r²SCAN run on In3Pd4SnSr2 [P-4m2, no. 115] finished: principal EFG component Vzz at the Sr site = -0.32 ×10²¹ V/m², quadrupole asymmetry parameter for strontium = 0.53, modulus of the strontium nuclear quadrupole coupling e²Qq/h = 2.38 MHz, highest NQR transition frequency for Sr = 0.387 MHz, principal EFG component Vzz at the Sn site = -5.50 ×10²¹ V/m², quadrupole asymmetry parameter for tin = 0.00
r²SCAN run on Zr2NbIr9 [P4/mmm] finished: ε2 at 3 eV excluding the intraband (Drude) term = 27, ε2 at 5 eV excluding the intraband (Drude) term = 13
r²SCAN run on spinel Cr4CuFeS8, at 300 K finished: size of cubic forces relative to harmonic forces in per cent for classical thermal motion = 17, four-phonon percentage of the total scattering rate of heat-carrying phonons = 5, wave-like tunneling share of κL in percent = 1
HSE run on CdCsSe3Y [Cmcm, no. 63] finished: lattice constant a = 4.283 Å, lattice parameter b = 16.249 Å, lattice parameter c = 11.171 Å; vs experiment: a = 4.239, b = 15.819, c = 11.064 Å (153 K, diffraction, on the paper's own axes)
r²SCAN run on C4O12SrZn3 [R32, no. 155] finished: m*_DOS (electrons) = 1.7 m₀, effective conduction band density of states (300 K) = 5.6e+19 cm^-3, CB1–CB2 separation = 0.68 eV, mh = 3.4 m₀, hole DOS mass mdh = 3.5 m₀, VB effective density of states at 300 K = 1.7e+20 cm^-3
GGA-PBEsol run on K3HCl2 [P-3m1], +0.75% uniaxial strain along [11-20] finished: ε(0) = 6.3
r2SCAN+rVV10 run on orthorhombic Ru2Si (001)/monoclinic Ga2Se3 (010) finished: minimum distance across the interface d_min = 2.42 Å, interface dipole potential = -0.107 eV
r2SCAN+rVV10 run on YBi2CuO6 [Pbca], no spin finished: crystallographic density Dx = 7.74 g/cm^3, atomization energy per atom = 4.86 eV atom⁻¹
r²SCAN run on InSSc2 [R-3m, no. 166] finished: atomic volume = 20.9 A^3/atom
r²SCAN run on Nb3Ta4W2 [C2/m, no. 12] finished: real part of the dielectric function at 633 nm = -0.23, Im(ε) at 633 nm = 18
HSE06 + spin-orbit coupling run on BiO3Y [C2/m, no. 12], p-type transport finished: largest ratio of power factor to scattering time at 300 K = 10 ×10¹⁰ W/(m K² s), largest ratio of power factor to scattering time at 600 K = 19 ×10¹⁰ W/(m K² s), largest ratio of power factor to scattering time at 900 K = 26 ×10¹⁰ W/(m K² s)
r²SCAN run on HfRu2Sn [P4/mmm, no. 123], 99Ru Mössbauer spectroscopy finished: Ru Mössbauer shift δ (w.r.t. Ru metal) = -0.51 mm/s, e²qQ for Ru = 0.22 mm/s, principal EFG component Vzz at the Ru site = 2.84 ×10²¹ V/m², quadrupole asymmetry parameter for ruthenium = 0.88
r2SCAN+rVV10 run on C11H12N2OS [P-1, no. 2] finished: formation energy = -0.15 eV atom⁻¹
HSE run on AgAlP2S6 [Fdd2] finished: ion-clamped dielectric constant = 4.88, refractive index = 2.21, birefringence Δn = 0.299, below-bandgap Fresnel reflectance = 0.142, αel = 30.1 Å³ per formula unit
r²SCAN run on GeSe8V4 [I-4m2, no. 119] finished: atomic volume = 21.6 A^3/atom
r²SCAN run on F5NaRu [C2/c, no. 15] finished: average atomic basin volume of sodium from Bader analysis = 8.2 Å³, average atomic basin volume of ruthenium from Bader analysis = 10.9 Å³, average atomic basin volume of fluorine from Bader analysis = 16.2 Å³
a learned potential run on amorphous Si19.8Al10.5Y5.8O64 finished: dens. = 2.837 g/cm^3, number density = 71.954 atoms/nm³, mean coordination of the cations = 4.448
G0W0 with spin-orbit coupling run on AsLaS [Pnma, no. 62] finished: theoretical band gap = 0.69 eV
HISS run on GeIO6Sc [P312, no. 149] (remark: doubtful) finished: directionally averaged hole effective mass (harmonic mean) = 0.597 m₀
GGA-PBEsol run on Ag3Cu5 [Cm, no. 8] finished: atomic volume = 13.5 A^3/atom
r²SCAN run on Al4NiPtY2 [Amm2, no. 38] finished: formation energy = -0.87 eV atom⁻¹
AM05 run on Fe2MnSi [Fm-3m, no. 225], -0.75% uniaxial strain along [001] finished: atomic volume = 10.5 A^3/atom; vs experiment: unstrained Fe2MnSi (Fm-3m): volume 10.92 Å³/atom (diffraction)
r²SCAN run on LaZrPd2 [P4/mmm] finished: hyperbolic bandwidth = 0.00 eV, mean ε2 over 800–2500 nm (interband only, no Drude term) = 28
r²SCAN run on CGa2LaRu2 [P4/mmm, no. 123] finished: bulk elastic modulus = 159 GPa
HSE run on C7H3KN2O6 [C2/c] finished: theoretical lowest direct bandgap = 3.31 eV, theoretical Eg (with SOC) = 3.31 eV
r²SCAN run on Ca2LaZn4 [Immm, no. 71] finished: atomic volume = 24.8 A^3/atom
r²SCAN run on AlGe2Ni [Cmmm, no. 65] finished: formation energy = -0.31 eV atom⁻¹
r2SCAN+rVV10 run on AgInS2 [Pmn21] finished: 450 nm reflectance = 21 %, 550 nm reflectance = 23 %, 633 nm reflectance = 24 %, 650 nm reflectance = 24 %
r2SCAN+rVV10 with HSE06 band edges run on Im-3m Nb(100) on I-42m Zr3GeO8(001) (remark: this method failed a lab check: a barrier's change between two metals on one substrate) finished: n-type Schottky barrier = 1.38 eV, p-type Schottky barrier = 4.34 eV
DD-r2SCANH run on Bi2O2S [P-3m1, no. 164], -2% biaxial strain in the (0001) plane finished: theoretical band gap = 2.41 eV
HSE run on CsDyS2 [P63/mmc] (remark: 4f levels left out) finished: theoretical lowest direct bandgap = 3.74 eV
r2SCAN+rVV10 with HSE06 band edges run on As2Se3 [C2/m], interstitial Se, in the growth that favours it most (remark: further charges may be stable) finished: ΔHf (EF = E_VBM + Eg/2) = 1.54 eV